Computed values

Formula; Symmetry; Case; experimental value; Method; Remark; Result
RbNaNi2Cl8; R-3; -; -; r2SCAN+U+rVV10; -; "ab-plane hole mass 4.7 m₀; m*h,∥c 15 m₀"
Ag2PdF3Br; Amm2; -; -; HSE06; -; calculated minimum vertical band gap 2.149 eV
Cs2Rb3CuSb2; R-3m; -; -; r2SCAN+rVV10; -; "me* (DOS) 0.23 m₀; Nc at 300 K 2.8e+18 cm⁻³; ΔE to next CB 0.57 eV; valence-band hole effective mass 2.4 m₀; valence-band density-of-states effective mass 5.8 m₀; effective density of states for holes at T = 300 K 3.5e+20 cm⁻³"
Be5Zr; P6/mmm; -; -; HISS; -; mean atomic volume 10.3 Å3/atom
HgC4N3H5Cl2; P21/m; -; -; r2SCAN+rVV10; without LO-TO splitting; maximum zone-center phonon frequency (no LO-TO splitting) 3528 cm⁻¹
MgHgSe2; P3m1; Mg vacancy; -; r2SCAN+rVV10 with HSE06 band edges; -; "ZPL of the conduction-band-to-defect transition (initial charge state -1) 0.52 eV; Franck–Condon relaxation energy on electron trapping by the -1 charge state 0.51 eV; ⟨ħω⟩ (e⁻ capture, initial q = -1) 22 meV; lower bound on the HR factor for electron capture at charge -1 23.5; classical barrier for electron capture by multiphonon emission at a center of charge -1 0.00 eV"
CoMn2RuN4; P1; -; -; r2SCAN; -; "modulus of rigidity (G) 48.4 GPa; tensile modulus 128 GPa; Poisson's coefficient ν 0.32; mass density 6.41 g/cm³; bulk modulus 112 GPa; elastic anisotropy (universal index) 1.6"
Bi2(SO4)3; C2/c; -; -; r2SCAN shifted to the HSE06 gap; -; "refractive index n (λ → ∞) 1.79; electronic dielectric constant 3.20; index of refraction at 589 nm 1.82; static electronic birefringence 0.050; Δn(589 nm) 0.053; Abbe value 42"
Mg3RhGa; Pmmn; -; -; r2SCAN; -; Fermi-level density of states 0.47 per eV per atom
AgInSeS; I2_12_12_1; -; -; BSE on r2SCAN; -; "linear dichroism in S K-edge XAS 0.09 Mb; BSE core-exciton binding energy of the first S K-edge peak -1.0 eV"
BaCdP2O7; P-1; F substituting for O (site 2 of 7), 1 in 28; -; HISS; -; "calculated max. energy gap near EF 4.011 eV; calculated E_gap (HOMO-LUMO) 1.568 eV; M_tot per cell 1 μ_B; maximum site-projected spin moment 0.132 μ_B"
CaYCu2Ge2; P-3m1; -; -; r2SCAN; -; bulk modulus B0 75 GPa
ZnP2O4H4; Pmma; Cl dopant on an O site (Cl(O)) (2-fold site), substituted fraction x = 1/16; -; optPBE-vdW; doubtful: it includes the strain energy of another functional's geometry; energy of substitution 4.35 eV
GaSbTe; Pnma; -; -; HSE06; -; calculated minimum direct energy gap 1.71 eV
Ca2InAlS5; Cmc21; -; -; r2SCAN; -; "K/G 2.02; speed of sound (longitudinal) 4.97 km s⁻¹; vt 2.71 km s⁻¹; Debye sound velocity vD 3.03 km s⁻¹; θD 324 K; minimum lattice thermal conductivity 0.75 W m-1 K-1"
GeS0.75Se0.25; Pnma; random substitutional alloy; -; HSE06; -; calculated VBM–CBM gap 1.61 eV
melt-quenched amorphous (La2O3)0.408(ZrO2)0.592; -; -; -; r2SCAN+rVV10; a learned potential made the glass; "cv (harmonic, 500 K) 0.426 J g⁻¹ K⁻¹; cv (harmonic, 600 K) 0.436 J g⁻¹ K⁻¹"
PbCd5S6; R3; -; -; PBEsol; -; mean atomic volume 26.0 Å3/atom
Pd2Pt6Al; P4_2/mnm; -; -; r2SCAN; -; "abs. cross section per particle volume (small sphere in water, 400–700 nm) 14 μm²/μm³; abs. cross section per particle volume (small sphere in water, 700–1350 nm) 2.7 μm²/μm³"
orthorhombic-I ZrO2; Pbca; interstitial Zr, in the growth that favours it most; -; r2SCAN with HSE06 band edges; further charges may be stable; "defect formation energy ΔHD,q (q = +5, EF = EV) -9.98 eV; defect formation energy ΔHD,q (q = +4, EF = EV) -9.40 eV; defect formation energy ΔHD,q (q = +3, EF = EV) -5.95 eV; defect formation energy ΔHD,q (q = +1, EF = EV) 1.56 eV; defect formation energy ΔHD,q (q = 0, EF = EV) 5.49 eV"
K4AgPu3O12; Im-3m; -; -; r2SCAN; -; "formation energy relative to the convex hull 0.0 meV atom⁻¹; atomization energy per atom 4.84 eV per atom; mass density 6.34 g/cm³; formation energy with SOC -2.410 eV per atom"
Zn(0001) on Ga2O3(11−20) (corundum structure); -; -; -; r2SCAN+rVV10; this method failed a lab check: a work of adhesion's change between two substrates; "W_sep 0.61 J/m2; adhesion energy Wad (capped at twice the metal's surface energy) 0.61 J/m2; wetting angle 87 deg"
Sc3IrO6; R-3; holes in the valence band; -; r2SCAN with spin–orbit coupling; The holes are so heavy that they may hop rather than move in bands, which the calculation assumes; "maximum power factor per unit relaxation time (PF/τ) at 300 K 3.3 ×10¹⁰ W/(m K² s); maximum power factor per unit relaxation time (PF/τ) at 600 K 2.2 ×10¹⁰ W/(m K² s); maximum power factor per unit relaxation time (PF/τ) at 900 K 1.6 ×10¹⁰ W/(m K² s)"
KYbS2; R-3m; evaluated at temperature T = 300 K; -; r2SCAN; -; "phononic part of the thermal conductivity 6.6 W m-1 K-1; phonon thermal conductivity of the isotopically pure crystal 6.8 W m-1 K-1; polycrystalline lattice thermal conductivity (100 nm grain size) 4.4 W m-1 K-1; lattice component of thermal diffusivity 4.3 mm²/s; volumetric heat capacity at constant volume 1.55 MJ/(m³ K); heat-capacity-weighted relative anharmonic linewidth (% of phonon frequency) 1.2"
BaAu6Ge2; P4/mmm; -; -; r2SCAN; -; "interband ε2 at 0.5 eV 41; interband ε2 at 0.75 eV 42; interband ε2 at 1 eV 33; interband ε2 at 1.25 eV 32; interband ε2 at 1.5 eV 26; interband ε2 at 2 eV 21"
Ca2CuFeO3S; -; film, in (100) orientation,, thickness ≈ 8 Å; -; optPBE-vdW; -; "density of states N(E) averaged over approximately EF ± 0.2 eV 0.297 states/eV per atom; spin polarization around the Fermi energy -41.38 %; maximum site-projected spin moment 3.716 μ_B"
MgScInSi; Pmmm; -; -; r2SCAN; -; mean atomic volume 19.5 Å3/atom
YbNi4As2; P4_2/mnm; -; -; r2SCAN; -; "Re εr at 633 nm wavelength -2.4; imaginary part of the dielectric function at 633 nm 15"
ZnTiAs2O6; Cm; -; -; r2SCAN; -; "electron Fröhlich coupling constant 3.80; polaronic binding energy of a conduction electron 294 meV; electron polaron mass 10 m₀; mean longitudinal optical phonon energy 72 meV"
Bi5CoFe4O15; P1; -; -; r2SCAN+U; -; "me* at 21° from [1−10] 13 m₀; me* at 4° from [110] 23 m₀"
C18H10Cl2O2S2; P-1; at p = 2 GPa; C18H10Cl2O2S2 (P-1) at ambient pressure: optical gap 2.08 eV (295 K, optical spectroscopy); HSE06+D3; -; calculated minimum vertical band gap 1.952 eV
LiZrRuBi; F-43m; -; -; PBEsol; without LO-TO splitting; maximum zone-center phonon frequency (no LO-TO splitting) 366 cm⁻¹